Simulation summary

DFT (PBE) run on CaRh6Be3B (P-6m2) finished: volume = 13 Å³/atom
DFT (PBE) run on tetragonal MnCoGa2 (I4/mmm) finished: largest atomic moment = 2.77 μB, magnetisation = 0.00 T, size of the spin polarisation at Fermi level = 0.0 %, lead of parallel spins over the best other order = -117 meV per magnetic atom; vs experiment: MnCoGa2 (Fm-3m): saturation moment per atom 0.335 μB (5 K, magnetometry)
DFT (r2SCAN) run on Li5Pb2 (R-3m) finished: root-mean-square Fermi velocity = 8.84 10⁵ m/s, ratio of the middle to the lowest plasma frequency = 1.0
DFT (PBE) run on CaMn2Si2 (I4/mmm) finished: energy of formation = -0.4 eV/atom
DFT (r2SCAN) run on orthorhombic KLuMn2O6 (Cmmm) finished: largest atomic moment = 2.36 μB, magnetisation = 0.00 T, lead of parallel spins over the best other order = -83 meV per magnetic atom
DFT (PBE) run on trigonal Co2Ag2AlAs (P3m1), +1.5% uniaxial strain parallel to [0001] (remark: doubtful) finished: largest spin moment on one atom = 0.016 μB
phonons alone in PBEsol, with the spins held in order, at 300 K run on hexagonal Fe6GaAs (P-6m2) finished: phonon-limited resistivity at 300 K = 29.42 μΩ cm, phonon-limited mean free path of electrons at 300 K = 5.8 nm
DFT (r2SCAN) run on monoclinic Re3BeAlSi4 (Cm) finished: energy of formation = -0.4 eV/atom
DFT (PBEsol) run on tetragonal ordered Ge0.25Si0.75 (P-4m2) finished: elastic Debye temperature = 522.1 K
r²SCAN+D4 run on rhombohedral Ti2Ta2S5 (R3m) finished: width of the hyperbolic range of photon energy = 0.00 eV, chroma C* = 14, lightness L* = 61, redness a* = 13, yellowness b* = -4, least plasma energy over polarisations = 0.30 eV
DFT (PBEsol) run on rock-salt MgS (Fm-3m) finished: hole mass (harmonic mean over directions) = 0.484 m_e
DFT (r2SCAN) run on Ba2LaRuO6 (R-3) finished: density = 6.46 g/cm³, energy above competing phases = -35 meV/atom, cohesive energy = 5.79 eV/atom
DFT (PBE) run on NaNbN2 (R-3m) finished: energy of formation = -0.8 eV/atom
DFT (r2SCAN) run on tetragonal BaHg2Sn2 (I4/mmm) finished: volume = 30 Å³/atom
RPBE run on gray antimony (Sb) finished: highest zone-centre vibration of the computed cell = 151.5 cm⁻¹
PET-OMAD-S (machine-learned potential) run on rhombohedral ZnGeN2 (R-3m) finished: elastic constant C44 = 52.98 GPa, Poisson's ratio (Hill average) = 0.292, longitudinal speed of sound in a polycrystal = 6.922 km/s, transverse speed of sound in a polycrystal = 3.751 km/s, elastic Debye temperature = 589.1 K
PET-OMAD-S (machine-learned potential) run on L21 HfNi2Ga finished: volume = 14 Å³/atom; vs experiment: volume 13.81 Å³/atom (diffraction)
Boltzmann equation in PET-MAD, on a structure that the potential relaxed and DFT didn't run on wolframite-type GaTaO4 (P2/c), temperature: 300 finished: mean lattice thermal conductivity at 300 K by the Boltzmann equation in a learned potential = 9.88 W/(m K), lattice thermal conductivity in its best direction at 300 K by the Boltzmann equation in a learned potential = 12.48 W/(m K), lattice thermal conductivity in its worst direction at 300 K by the Boltzmann equation in a learned potential = 7.15 W/(m K), ratio of the best direction's lattice thermal conductivity to the worst's at 300 K by the Boltzmann equation in a learned potential = 1.75, mean lattice thermal conductivity with one isotope of each element at 300 K by the Boltzmann equation in a learned potential = 9.91 W/(m K), mean width of the phonons, as a share of their frequency, at 300 K by the Boltzmann equation in a learned potential = 1.8 %
linear response in PBEsol run on rhombohedral LaY (R-3m) finished: electron-phonon coupling λ = 1.02
r²SCAN+U run on orthorhombic Sr2MnO2(BO3) (Ima2) finished: density = 4.92 g/cm³, energy above competing phases = 37 meV/atom
r²SCAN+rVV10 run on hexagonal BAs (P63/mmc), sheet, layer count 3 finished: cleavage energy = 0.3 J/m2
DFT (PBEsol) run on 1T-LiTiS2 finished: density of states within about 0.2 eV of the Fermi level = 0.484 states/eV per atom, mean Fermi velocity = 3.925 10⁵ m/s, Drude plasma energy (mean over directions) = 3.901 eV, Drude plasma energy (in the basal plane) = 4.571 eV, Drude plasma energy (along c) = 1.966 eV, resistivity times mean free path, ρλ (mean over directions) = 14.17 10⁻¹⁶ Ω m²
DFT (r2SCAN) run on tetragonal FeS (P42/mnm) finished: largest atomic moment = 3.08 μB, magnetisation = 0.00 T, size of the spin polarisation at Fermi level = 0.0 %, lead of parallel spins over the best other order = -196 meV per magnetic atom; vs experiment: FeS (P-62c): ordered moment 3.21 μB (for Fe)
DFT (r2SCAN) run on TiBH (R-3m) finished: phonon-limited resistivity at 300 K = 9 μΩ cm
DFT (r2SCAN) run on hexagonal LaCuPb (P63mc) finished: net moment = 0.0 μB/atom
r²SCAN+rVV10 run on monoclinic SbTeI (C2/m) finished: density = 5.84 g/cm³, energy above competing phases = -28 meV/atom, cohesive energy = 2.51 eV/atom; vs experiment: SbTeI (Pnma): density 5.96 g/cm³ (298 K, X-ray)
non-SCC DFTB (tight binding) run on hexagonal SiC (P63/mmc), (10-10) facet, thickness t = 7.4 Å finished: surface energy = 1.5 J/m2; vs experiment: SiC (hexagonal, P63mc): mean surface energy 3 J/m²
DFT (PBEsol) run on trigonal Cd2MgSe3 (P3m1), +3% uniaxial strain parallel to [1-100] finished: hole mass (harmonic mean over directions) = 0.229 m_e, energy relative to the unstrained cell = 3.313 meV/atom, uniaxial stress, positive in tension = 1.383 GPa
hybrid DFT (HSE06) run on tetragonal KAlTe2 (I4/mcm) finished: computed least direct gap = 2.54 eV, computed band gap with spin-orbit coupling = 2.26 eV
DFT (r2SCAN) run on Pd6In2Si (P-62m) finished: energy of formation = -0.6 eV/atom
r²SCAN+rVV10 run on HgCd (P6/mmm) finished: energy of formation = 0.0 eV/atom; vs experiment: HgCd (β): formation enthalpy -8.7 kJ/mol, or -0.0451 eV/atom (298 K, relative to liquid Hg)
rev-vdW-DF2 run on tetragonal SnBrF3 (P4/mmm) finished: density = 3.91 g/cm³